| Formula | Space group | Case | Method | Remark | Result | lab value |
|---|---|---|---|---|---|---|
| Ba3BN3 | P4/mmm | electrons | r2SCAN+SOC | The undoped crystal's own electrons and holes change the coefficient by 10 μV/K or more up to 10¹⁹ per cm³ at 900 K, and the second set's often at heavier doping and lower temperature too. Those values hang on the gap, and on giving electrons and holes the same relaxation time. r2SCAN usually makes a gap too narrow. HSE06 gives these bands a gap of 1.31 eV | Seebeck coefficient at 300 K (doping 1e+18 per cm³) -411 μV/K; Seebeck coefficient at 300 K (doping 1e+19 per cm³) -219 μV/K; Seebeck coefficient at 300 K (doping 1e+20 per cm³) -73 μV/K; Seebeck coefficient at 300 K (doping 1e+21 per cm³) -42 μV/K | - |
| ErZn2 | Imma, #74 | - | PBEsol | 4f levels left out | calculated band gap 0.00 eV | - |
| CuGaI4 | I-4, #82 | - | r2SCAN+rVV10 | - | volume 35.2 Å³/atom | volume = 35.91 Å³/atom (diffraction) |
| Fe3Ge | Fm-3m, #225 | - | HISS | doubtful: the run may have ended in a false, metastable or unconverged electronic or spin state; without LO-TO splitting | highest zone-center phonon frequency 250 cm-1 | - |
| ordered TiSn1.5Si0.5 | Pmma, #51 | - | the Boltzmann equation for a metal (r2SCAN, scaled by Ziman's formula, with PBEsol's spin-orbit correction) | - | phonon-limited resistivity at 77 K by Ziman's formula in r2SCAN, with any correction for spin-orbit coupling 5.11 μΩ cm | - |
| Mn3CoAl4 | P4/mmm | - | LDA | - | net magnetic moment 0.85 μB/atom | - |
| KHCl2 | C2/c | - | r²SCAN | - | formation energy -1.40 eV/atom | - |
| KPaAs2 | R-3m | - | r2SCAN+rVV10 | - | formation energy -1.00 eV/atom | - |
| LaAg2SnGe | I4mm, #107 | - | r²SCAN | - | interband ε2 (0.5 eV) 8.7; interband ε2 (0.75 eV) 43; interband ε2 (1 eV) 41; interband ε2 (1.25 eV) 25; interband ε2 (1.5 eV) 18; interband ε2 (2 eV) 16 | - |
| Sr2CrBr6 | P2_1/c, #14 | - | r2SCAN+U+rVV10 | - | formation energy -1.94 eV/atom | - |
| CuSbAsO6 | C2/c, #15 | - | r²SCAN | - | elastic constant (C44) 37.6 GPa; elastic constant (C55) 30.8 GPa; elastic constant (C66) 88.1 GPa; elastic constant (C15) -16.4 GPa; elastic constant (C25) 9.2 GPa; elastic constant (C35) 6.8 GPa | - |
| WMoSeS3 | P-6m2, #187 | - | r2SCAN and r2SCAN+rVV10 | - | largest Pockels coefficient 0.24 pm/V; largest n3r 12.9 pm/V; largest n3r over the permittivity along the field 0.91 pm/V | - |
| Na on CdSe(000-1) | - | - | r2SCAN with HSE06 band edges | this method failed a lab check: a barrier's change between two contacts on one III–V crystal; this method failed a lab check: a barrier's change between two nitrides or other such compounds on Si or Ge | electron barrier -0.48 eV; hole barrier 1.90 eV | - |
| zinc telluride (ZnTe) | - | - | DD-r2SCANH with spin-orbit coupling | - | excess of the least direct gap over the band gap by DD-r2SCANH 0.00 eV | - |
| BaEu2Cu6Al3 | C2/m | +2.4% biaxial strain in the (010) plane | PBEsol | - | lattice constant a 7.545 Å; lattice constant b 12.61 Å; lattice constant c 5.851 Å; density 5.978 g/cm³; mean distance to the nearest neighbour 2.598 Å; shortest distance from Cu to its first shell of neighbours 2.460 Å | - |
| Be3ZnSe4 | P-43m | +1.5% biaxial strain in the (110) plane | PBEsol | - | energy relative to the unstrained cell 3.765 meV/atom; mean in-plane stress, positive in tension 2.325 GPa | - |